Ba$_{3}$Fe$_{2}$IrO$_{9}$ (barium iron iridium oxide) (P6$_{3}$mc) by r2SCAN => Curie temperature 421 K, mean-field ordering temperature 906 K, paramagnetic Curie temperature θ$_{p}$ -965 K, energy width of the spin-wave spectrum 127 meV
TiICl2 (P-1, no. 2) by r2SCAN+U+rVV10 => Curie temperature 6.6 K, mean-field ordering temperature 30 K, paramagnetic Curie temperature θ$_{p}$ 30 K, energy width of the spin-wave spectrum 29 meV, spin-wave stiffness constant D 12 meV Å², exchange constant A 0.04 pJ/m
Na2CuMnCl6 (P1) by r2SCAN+U => Curie temperature 13 K, mean-field ordering temperature 31 K, paramagnetic Curie temperature θ$_{p}$ -12 K, energy width of the spin-wave spectrum 16 meV, spin-wave stiffness constant D 11 meV Å², exchange constant A 0.07 pJ/m
Ba5Co5O14 (C2) by r2SCAN+U => Curie temperature 32 K, mean-field ordering temperature 43 K, paramagnetic Curie temperature θ$_{p}$ 30 K, energy width of the spin-wave spectrum 19 meV, spin-wave stiffness constant D 29 meV Å², exchange constant A 0.32 pJ/m
Cs$_{2}$ScV$_{3}$F$_{12}$ (cesium scandium vanadium fluoride) (R$\bar{3}$m) by r2SCAN => Curie temperature 79 K, mean-field ordering temperature 208 K, paramagnetic Curie temperature θ$_{p}$ 208 K, energy width of the spin-wave spectrum 61 meV, exchange constant A 0.23 pJ/m
Mg$_{4}$W$_{2}$O$_{9}$ (magnesium tungsten oxide) (C2/c) by r2SCAN+U => Curie temperature 8.6 K, mean-field ordering temperature 34 K, paramagnetic Curie temperature θ$_{p}$ 34 K, energy width of the spin-wave spectrum 34 meV, spin-wave stiffness constant D 16 meV Å², exchange constant A 0.08 pJ/m
RbMgZnF$_{6}$ (rubidium magnesium zinc fluoride) (Imma) by r2SCAN => Curie temperature 143 K, mean-field ordering temperature 212 K, paramagnetic Curie temperature θ$_{p}$ 212 K, energy width of the spin-wave spectrum 217 meV
Sc-Au compound Sc$_{5}$Au (C2/m) by r2SCAN => Curie temperature 258 K, mean-field ordering temperature 391 K, paramagnetic Curie temperature θ$_{p}$ 373 K, energy width of the spin-wave spectrum 527 meV
GdFe(CN)$_{6}$·4H$_{2}$O (Cmcm) by r2SCAN+rVV10 => Curie temperature 6.7 K, mean-field ordering temperature 11 K, paramagnetic Curie temperature θ$_{p}$ -3.5 K, energy width of the spin-wave spectrum 6.7 meV, spin-wave stiffness constant D 6.8 meV Å², exchange constant A 0.05 pJ/m
RbKFe$_{2}$S$_{4}$ (rubidium potassium iron sulfide) (C2) by r2SCAN => Curie temperature 296 K, mean-field ordering temperature 2020 K, paramagnetic Curie temperature θ$_{p}$ -2340 K, energy width of the spin-wave spectrum 240 meV
La$_{3}$TiO$_{6}$ (lanthanum titanium oxide) (Cmc2$_{1}$) by r2SCAN+U => Curie temperature 1.9 K, mean-field ordering temperature 5.6 K, paramagnetic Curie temperature θ$_{p}$ 5.6 K, energy width of the spin-wave spectrum 5.9 meV, spin-wave stiffness constant D 4.7 meV Å², exchange constant A 0.01 pJ/m
rutile vanadium dioxide (P4$_{2}$/mnm) by r2SCAN+U => Curie temperature 74 K, mean-field ordering temperature 97 K, paramagnetic Curie temperature θ$_{p}$ 97 K, energy width of the spin-wave spectrum 100 meV, spin-wave stiffness constant D 85 meV Å², exchange constant A 1.2 pJ/m [observed: Curie-Weiss temperature = -629 K (fit above the metal-insulator transition)]
Zr-Co-Rh compound Zr$_{4}$Co$_{3}$Rh (Pm) by r2SCAN => Curie temperature 127 K, mean-field ordering temperature 187 K
Y6MgCu2 (Immm) by r2SCAN => Curie temperature 13 K, mean-field ordering temperature 18 K, paramagnetic Curie temperature θ$_{p}$ 16 K, energy width of the spin-wave spectrum 149 meV
F$_{2}$O$_{4}$V$_{3}$ (Pc) by r2SCAN+U => Curie temperature 220 K, mean-field ordering temperature 313 K, paramagnetic Curie temperature θ$_{p}$ 277 K, energy width of the spin-wave spectrum 199 meV, spin-wave stiffness constant D 169 meV Å², exchange constant A 3.5 pJ/m
V$_{2}$CrPtN (vanadium chromium platinum nitride) (P4/mmm) by r2SCAN => Curie temperature 521 K, mean-field ordering temperature 789 K, paramagnetic Curie temperature θ$_{p}$ -1050 K, energy width of the spin-wave spectrum 363 meV
CrOCl (chromium(III) oxychloride) (Pmmn) by r2SCAN+U+rVV10 => Curie temperature 55 K, mean-field ordering temperature 127 K, paramagnetic Curie temperature θ$_{p}$ 127 K, energy width of the spin-wave spectrum 37 meV [observed: Curie-Weiss temperature = 19.2 K (from the magnetic susceptibility, on a single crystal)]
PaTcO5 (C2/c) by r2SCAN => Curie temperature 192 K, mean-field ordering temperature 275 K, paramagnetic Curie temperature θ$_{p}$ 275 K, energy width of the spin-wave spectrum 118 meV
Ca-Sn compound Ca$_{5}$Sn$_{3}$ (I4/mcm) by r2SCAN => Curie temperature 61 K, mean-field ordering temperature 85 K, paramagnetic Curie temperature θ$_{p}$ 85 K
TaMoO4 (I41md) by r2SCAN+U => Curie temperature 52 K, mean-field ordering temperature 89 K, paramagnetic Curie temperature θ$_{p}$ 89 K, energy width of the spin-wave spectrum 101 meV, spin-wave stiffness constant D 79 meV Å², exchange constant A 0.45 pJ/m
VP4O12 (C2/c) by r2SCAN+U => Curie temperature 1.8 K, mean-field ordering temperature 6.2 K, paramagnetic Curie temperature θ$_{p}$ 6.2 K, energy width of the spin-wave spectrum 6.5 meV, spin-wave stiffness constant D 4.7 meV Å², exchange constant A 0.01 pJ/m
MgCr2F12 (P-1) by r2SCAN+U+rVV10 => Curie temperature 7.5 K, mean-field ordering temperature 11 K, paramagnetic Curie temperature θ$_{p}$ 11 K, energy width of the spin-wave spectrum 11 meV, spin-wave stiffness constant D 16 meV Å², exchange constant A 0.07 pJ/m
EuRu4P12 (Im-3) by r2SCAN+U => Curie temperature 13 K, mean-field ordering temperature 17 K, paramagnetic Curie temperature θ$_{p}$ 17 K [observed: Curie temperature = 17.8 K (filled skutterudite, single crystal, resistivity derivative), Curie-Weiss temperature = 21 K (filled skutterudite)]
Y-Pd compound Y$_{3}$Pd (Pnma) by r2SCAN => Curie temperature 35 K, mean-field ordering temperature 43 K, paramagnetic Curie temperature θ$_{p}$ 43 K, energy width of the spin-wave spectrum 139 meV
CrHfVO$_{6}$ (chromium hafnium vanadium oxide) (P4$_{2}$nm) by r2SCAN+U => Curie temperature 37 K, mean-field ordering temperature 47 K, paramagnetic Curie temperature θ$_{p}$ 47 K, energy width of the spin-wave spectrum 13 meV, spin-wave stiffness constant D 39 meV Å², exchange constant A 0.49 pJ/m
BrSeV (C2/m) by r2SCAN+rVV10 => Curie temperature 271 K, mean-field ordering temperature 1230 K, paramagnetic Curie temperature θ$_{p}$ 1230 K, energy width of the spin-wave spectrum 589 meV
Na$_{2}$AgPdF$_{6}$ (sodium silver palladium fluoride) (P1) by r2SCAN => Curie temperature 13 K, mean-field ordering temperature 15 K, paramagnetic Curie temperature θ$_{p}$ 15 K, energy width of the spin-wave spectrum 11 meV, spin-wave stiffness constant D 56 meV Å², exchange constant A 0.16 pJ/m
MgO$_{20}$P$_{4}$V$_{4}$ (P1) by r2SCAN+U => Curie temperature 0.92 K, mean-field ordering temperature 5.7 K, paramagnetic Curie temperature θ$_{p}$ 5.6 K, energy width of the spin-wave spectrum 5.5 meV